Calculated properties

Calculations on tetragonal Ca2Au2Al6Si3 (No. 107) with r2SCAN yield a bare conduction-electron plasma energy Ep of 3.86 eV, a minimum unscreened plasma energy over polarizations of 1.52 eV, a lowest plasmon energy of 14.70 eV, a solar-weighted absorptance of an optically thick sample of 41 %, a fraction of daylight transmitted by a 10-nm-thick film of 19 % and a hyperbolic spectral bandwidth Δ(ħω) of 0.00 eV.
Calculations on hexagonal ScNi2Sn (No. 194) with r2SCAN yield a bare conduction-electron plasma energy Ep of 4.34 eV, a minimum unscreened plasma energy over polarizations of 2.99 eV, a lowest plasmon energy of 14.34 eV, a solar-weighted absorptance of an optically thick sample of 45 %, a fraction of daylight transmitted by a 10-nm-thick film of 34 % and a hyperbolic spectral bandwidth Δ(ħω) of 0.00 eV.
Calculations on orthorhombic Pd2InSn2 (No. 59) with r2SCAN yield a bare conduction-electron plasma energy Ep of 5.48 eV, a minimum unscreened plasma energy over polarizations of 4.31 eV, a lowest plasmon energy of 12.33 eV, a Q_LSP (−ε′/ε″) at 633 nm of 0.45, a solar-weighted absorptance of an optically thick sample of 33 % and a fraction of daylight transmitted by a 10-nm-thick film of 20 %.
With r2SCAN, we obtain for orthorhombic HfGaSn (No. 63) a bare conduction-electron plasma energy Ep of 4.96 eV, a minimum unscreened plasma energy over polarizations of 4.27 eV, a lowest plasmon energy of 14.70 eV, a solar-weighted absorptance of an optically thick sample of 43 %, a fraction of daylight transmitted by a 10-nm-thick film of 16 % and a hyperbolic spectral bandwidth Δ(ħω) of 0.00 eV.
Calculations on hexagonal platinum (No. 194) with r2SCAN yield a bare conduction-electron plasma energy Ep of 7.08 eV, a minimum unscreened plasma energy over polarizations of 5.00 eV, a Q_LSP (−ε′/ε″) at 633 nm of 1.2, a solar-weighted absorptance of an optically thick sample of 19 %, a fraction of daylight transmitted by a 10-nm-thick film of 19 % and a hyperbolic spectral bandwidth Δ(ħω) of 0.00 eV. In the lab, Pt (Fm-3m) shows a plasma energy of 5.15 eV (Drude fit by eye to infrared optical constants).
Calculations on tetragonal HfTiCu3 (No. 129) with r2SCAN yield a bare conduction-electron plasma energy Ep of 3.15 eV, a minimum unscreened plasma energy over polarizations of 1.86 eV, a lowest plasmon energy of 14.47 eV, a solar-weighted absorptance of an optically thick sample of 45 %, a fraction of daylight transmitted by a 10-nm-thick film of 22 % and a hyperbolic spectral bandwidth Δ(ħω) of 0.00 eV.
With r2SCAN, we obtain for V2GeC (P63/mmc) a bare conduction-electron plasma energy Ep of 4.16 eV, a minimum unscreened plasma energy over polarizations of 4.06 eV, a Q_LSP (−ε′/ε″) at 633 nm of 0.01, a solar-weighted absorptance of an optically thick sample of 44 %, a fraction of daylight transmitted by a 10-nm-thick film of 29 % and an average interband dielectric loss factor ε″ over the 800–2500 nm band of 41.
Calculations on ReSi (P213) with r2SCAN yield a bare conduction-electron plasma energy Ep of 3.66 eV, a solar-weighted absorptance of an optically thick sample of 50 %, a fraction of daylight transmitted by a 10-nm-thick film of 27 % and an average interband dielectric loss factor ε″ over the 800–2500 nm band of 32.
Calculations on hexagonal LaTaSi3 (No. 194) with r2SCAN yield a bare conduction-electron plasma energy Ep of 3.28 eV, a minimum unscreened plasma energy over polarizations of 3.03 eV, a lowest plasmon energy of 16.30 eV, a solar-weighted absorptance of an optically thick sample of 50 %, a fraction of daylight transmitted by a 10-nm-thick film of 21 % and a hyperbolic spectral bandwidth Δ(ħω) of 0.00 eV.
With r2SCAN, we obtain for tetragonal Y2Ge3 (No. 127) a bare conduction-electron plasma energy Ep of 3.54 eV, a minimum unscreened plasma energy over polarizations of 2.90 eV, a lowest plasmon energy of 15.33 eV, a Q_LSP (−ε′/ε″) at 633 nm of 0.33, a solar-weighted absorptance of an optically thick sample of 40 % and a fraction of daylight transmitted by a 10-nm-thick film of 22 %.
With r2SCAN, we obtain for cubic Laves phase ScAl2 a bare conduction-electron plasma energy Ep of 4.17 eV, a lowest plasmon energy of 15.14 eV, a Q_LSP (−ε′/ε″) at 633 nm of 0.08, a solar-weighted absorptance of an optically thick sample of 40 %, a fraction of daylight transmitted by a 10-nm-thick film of 16 % and an average interband dielectric loss factor ε″ over the 800–2500 nm band of 27.
Calculations on FeNi6As (P4/mmm) with r2SCAN yield a bare conduction-electron plasma energy Ep of 4.32 eV, a minimum unscreened plasma energy over polarizations of 3.96 eV, a lowest plasmon energy of 16.68 eV, a Q_LSP (−ε′/ε″) at 633 nm of 0.45, a solar-weighted absorptance of an optically thick sample of 34 % and a fraction of daylight transmitted by a 10-nm-thick film of 17 %.